| compound | symmetry | method | remark | result |
|---|---|---|---|---|
| orthorhombic ditungsten pentoxide (W₂O₅) | Cmmm | r2SCAN+U | One compound that might be among its lowest competing phases, W8O21 (from the Materials Project, space group Pbam, with 116 atoms in its primitive cell), went uncalculated, so the energy above the hull may be too low | energy above hull 59 meV/atom |
| orthorhombic Li₂Ba₃Si₂ | Pbcm | DFT-r2SCAN | - | energy above hull 24 meV/atom; cohesive energy 3.02 eV/atom; density 3.77 g/cm³ |